Simulation summary

r2SCAN+rVV10 gives a HgCdO2(100) [C2/m]/AlGaN2(010) [Pmc21] [wurtzite (10-10)] junction an ideal work of separation of 1.02 J m⁻², a minimum atom–atom distance between film and substrate of 1.91 Å and an interfacial dipole shift of -0.17 eV.
DFT (r2SCAN) predicts that Ti3CSbN [P-3m1] has an EFG tensor eigenvalue V_zz for C of 0.38 ×10²¹ V/m², a C quadrupolar asymmetry parameter η_Q of 0.00, an EFG tensor eigenvalue V_zz for Sb of -24.1 ×10²¹ V/m², a Sb quadrupolar asymmetry parameter η_Q of 0.00, a magnitude of the Sb quadrupole coupling constant of 317 MHz and a Sb NQR frequency ν_NQR (highest line) of 95.0 MHz.
Experiment gives unstrained CuInTe2 (I-42d) a band gap of 0.95 eV. MS-PBEl predicts that CuInTe2 [I-42d] (-0.75% uniaxial strain along [001]) has a theoretical smallest direct gap of 0.210 eV.
PET-OMat-S (machine-learned potential) gives Y2Cu6Al [P-3m1] a volume of 16.2 Å^3/atom.
hybrid DFT (HSE06) gives SnSi3Ge4 [P3m1] (at 0.5 GPa) (remark: without LO-TO splitting) a highest-frequency Γ mode without LO–TO splitting of 469 cm⁻¹.
DFT (r2SCAN) gives Sc3TaIr4 [I4/mmm] a plasma frequency of 5.23 eV, an rms electron group velocity at E_F of 5.48 ×10⁵ m/s, a ρ_0 × λ of 10.2 ×10⁻¹⁶ Ω m², a plasma frequency along the direction where it is lowest of 2.02 eV, a maximum plasma energy ħω_p of 6.24 eV and a figure of merit ρλ along the optimal transport axis of 7.25 ×10⁻¹⁶ Ω m².
LAK predicts that CsPbGeO3F [P-6m2] (remark: doubtful: it includes the strain energy of another functional's geometry) has a formation energy of -1.82 eV/atom.
DFT (r2SCAN) gives CaTiO3 [Imma] (remark: has imaginary modes) a most negative vibrational frequency of the lattice of -110 cm⁻¹ and a high-frequency edge of the phonon DOS of 835 cm⁻¹.
DFT (r2SCAN) gives CaCuAl4 [Cmcm] a free-carrier plasma energy without interband screening of 4.82 eV, a lowest unscreened intraband plasma energy over electric-field directions of 3.67 eV, a ħω of the lowest plasmon of 14.32 eV, a localized surface plasmon resonance quality factor −ε_1/ε_2 at 633 nm of 0.12, a solar energy absorption of an opaque layer of 33 % and a visible transmittance T_vis at a film thickness of 10 nm of 13 %.
hybrid DFT (HSE06) gives Nd2BiN [P4/nmm] (remark: 4f levels left out) a theoretical band gap of 0.00 eV.
DFT-PBEsol gives LaCoAl5 [P4/mmm] (at 3 GPa) a DOS within ~0.2 eV of E_F of 0.271 states/eV per atom.
DFT (r2SCAN) gives W2RuSi3 [P21] a mass density of 11.00 g/cm³, an energy relative to competing phases of 73 meV/atom, a cohesive energy per atom of 6.34 eV/atom and a DOS at the Fermi level of 0.49 per eV per atom.